Computed values

Q: What does optB86b-vdW give for TiAu₂ in I4/mmm?
A: The atomic volume is 16.8 Å³ per atom.
Experiment gives it a volume of 16.74 Å³/atom (diffraction).

Task: estimate the DFT-r2SCAN result for SrPdF₅ in C2/c.
Answer: atomic volume 16.9 Å³ per atom

Task: estimate the DFT-r2SCAN result for VHfTaO6 in P42nm.
Answer: atomic volume 11.6 Å³ per atom

Q: What does r²SCAN+U give for Tutton salt Rb₂Cr(SO₄)₂·6H₂O?
A: The atomic volume is 11.3 Å³ per atom.
Measurements on Rb2Cr(SO4)2·6H2O (P21/c) find a volume of 11.29 Å³/atom (293 K, diffraction).